Calculated properties

Co15GeB16 in Cm, (021) surface, no spin
functional: r²SCAN
surface formation energy: 1.8 J/m2

YZrGa in P4/nmm
functional: r²SCAN
Y 4d contribution to N(E_F) in states per eV per Y atom: 0.59
Zr 4d contribution to N(E_F) in states per eV per Zr atom: 1.07
Ga 4s contribution to N(E_F) in states per eV per Ga atom: 0.020
Ga 4p contribution to N(E_F) in states per eV per Ga atom: 0.45

triclinic Sr5BaAs3 in P-1
functional: r²SCAN
mean atomic volume: 36 A^3/atom

orthorhombic CuRhB in Fdd2
functional: r²SCAN
ε_2^inter(3 eV): 14
ε_2^inter(5 eV): 9.4

orthorhombic MgLi2H4 in Cmmm
functional: r²SCAN
shear modulus G: 26 GPa
Young's modulus E: 59 GPa

rhombohedral Ir4P4Te3S in R3, +3% (0001) biaxial strain, out-of-plane dimension fixed
functional: PBEsol
wavenumber of the lowest-lying optical phonon at the Brillouin zone centre (negative if imaginary): 92.46 cm⁻¹

orthorhombic Sr2SiO4 in Fddd, p-type conduction
functional: HSE06 + SOC
thermopower S with 1e+18 carriers/cm³ at 600 K: 768 μV K⁻¹
thermopower S with 1e+19 carriers/cm³ at 600 K: 570 μV K⁻¹
thermopower S with 1e+20 carriers/cm³ at 600 K: 372 μV K⁻¹
thermopower S with 1e+21 carriers/cm³ at 600 K: 176 μV K⁻¹

orthorhombic Mn2MgSSe2 in Imm2
functional: MACE-MPA-0 (machine-learned potential)
remark: not the ground state
E_f: -0.7 eV atom⁻¹

tetragonal AlAg2MgSr in I-4m2
functional: r²SCAN
colour parameter L*: 91
CIE 1976 a* coordinate: -1
b* coordinate in CIELAB colour space: 12
C*_ab: 12

Pnma SrCO3 (101) covered by R-3 ZnPtF6 (01-12)
functional: r2SCAN+rVV10 with HSE06 band edges
valence-band edge of the film above that of the substrate: -1.90 eV
conduction-band edge of the film above that of the substrate: -4.04 eV

monoclinic CH4N2S in P2_1/c, P = 2 GPa
functional: vdW-DF-C09
CBM effective mass: 0.96 m₀

monoclinic Ti2HfSc5N8 in C2/m
functional: r²SCAN
net spin moment: 0.0 Bohr magnetons per atom

monoclinic USr2Cs3Se6 in C2/m, calculated at 600 K
functional: r2SCAN+rVV10
lattice thermal conductivity κ_L: 0.69 W/m-K
isotope-pure lattice thermal conductivity (LTC): 0.70 W/m-K
κ_ph with boundary scattering for 100 nm grains: 0.59 W/m-K
phonon thermal diffusivity: 0.59 mm²/s
constant-volume heat capacity: 1.18 MJ/(m³ K)
anharmonic phonon linewidth as a percentage of phonon frequency (weighted by heat capacity): 4.1

tetragonal Al2SiSe in I-42d, temperature: 300
functional: Boltzmann equation in the hybrid HSE06
HSE06-BTE ⟨κ_l⟩ at 300 K: 17.74 W/m-K
HSE06 Boltzmann-transport lattice thermal conductivity κ_l along the poorest-conducting direction at 300 K: 17.15 W/m-K
κ_L anisotropy (max/min) at 300 K from the HSE06 phonon BTE: 1.05
HSE06-BTE average phonon linewidth normalized by frequency at 300 K: 0.81 %
coherence (tunnelling) conductivity normalised to total κ_L at 300 K (HSE06 + BTE): 0.80 %

monoclinic NpScTl2S4 in P2/m
functional: r2SCAN+rVV10
mean energy of the filled neptunium 5f states measured from the valence band edge: -0.92 eV
occupation n_3p per S atom: 4.6
mean energy of the filled sulfur 3p states measured from the valence band edge: -3.66 eV

tetragonal MgB2Se4 in I4/m
functional: r²SCAN
E_f: -0.4 eV atom⁻¹

orthorhombic Mg5Y2 in Ibam
functional: r²SCAN
average QTAIM atomic volume of Y: 23.8 Å3
average QTAIM atomic volume of Mg: 27.2 Å3

K3Ta2S11 in C2/c
functional: r2SCAN+rVV10
energy separation between the two highest valence bands: 0.00 eV

orthorhombic CoMn3P2 in Pmc2_1
functional: r²SCAN
worst-axis ρ_0λ: 510 ×10⁻¹⁶ Ω m²

monoclinic PuTbNa2Te4 in P2/m
functional: r2SCAN+rVV10
remark: 4f levels left out
convex hull distance ΔE_hull: 0.0 meV atom⁻¹
density: 6.26 g/cm3
μ_net without 4f moments: 0.00 μB per formula unit

Na2TlLaBr6 in R3
functional: r2SCAN shifted to the HSE06 gap + SOC
refractive index in the long-wavelength limit: 1.81
clamped-ion dielectric permittivity ε(∞): 3.26
n at 589 nm: 1.85
static electronic birefringence: 0.019
optical anisotropy Δn (589 nm): 0.021
Abbe coefficient: 28

trigonal Ba3O2Cl in P-3m1, (01-12) face
functional: r²SCAN
electron work function: 2.5 eV

crystalline WZrC2 on amorphous HfO2 with 7 O/nm² between them
functional: r2SCAN with HSE06 band edges
remark: a learned potential made the glass; doubtful
E_F − E_v at the interface: 3.851 eV

monoclinic YAsO3 in C2/c
functional: HSE06
calculated band gap: 4.5 eV

monoclinic Zn2P2S6 in C2/m, S monovacancy, Wyckoff 8j, (x, y, z) = (0.25, 0.33, 0.25), defect E_f minimized over growth conditions
functional: r2SCAN+rVV10 with HSE06 band edges
remark: further charges may be stable
E_form at the VBM (q = 0): 0.72 eV

tetragonal ZnMgTe2 in P-4m2
functional: r2SCAN+rVV10
electric field gradient (EFG) V_zz at magnesium nuclei: -0.35 ×10²¹ V/m²
EFG asymmetry (Mg): 0.00
magnitude of e²qQ/h at the Mg site: 1.70 MHz
highest Mg NQR frequency: 0.511 MHz
electric field gradient (EFG) V_zz at zinc nuclei: 0.63 ×10²¹ V/m²
EFG asymmetry (Zn): 0.00

Pnma TcP3 (100) with a Fm-3m NbN (100) overlayer
functional: r2SCAN+rVV10
remark: this method failed a lab check: work of separation
work of separation W_sep: 1.80 J/m2

vanadocene (C10H10V)
functional: HSE06
calculated band gap: 3.8 eV

triclinic HgC3NH4Cl2 in P-1
functional: r2SCAN+rVV10
single-crystal elastic constant C44: 11.5 GPa
single-crystal elastic constant C55: 4.1 GPa
single-crystal elastic constant C66: 5.3 GPa
single-crystal elastic constant C14: 0.3 GPa
single-crystal elastic constant C15: -0.3 GPa
single-crystal elastic constant C16: 0.4 GPa

monoclinic PrPO4
functional: r²SCAN
shear modulus G: 60.2 GPa
Young's modulus E: 155 GPa
Poisson's ratio (μ): 0.29
density: 5.21 g/cm3
modulus of hydrostatic compression: 121 GPa
universal anisotropic index: 0.56
experiment: shear modulus 64 GPa (polycrystal), Young's modulus 164 GPa (polycrystal)

trigonal TiHf2Ba3O9 in P-3m1, (10-10) face, a half-occupied layer of O termination above BaTiO, from the bulk band edges
functional: HSE06
CBM depth below vacuum: 2.6 eV

tetragonal Si3O4 in P4/nmm
functional: r²SCAN
density: 1.89 g/cm3
energy above the convex hull of competing phases: 123 meV atom⁻¹
energy of cohesion: 6.09 eV atom⁻¹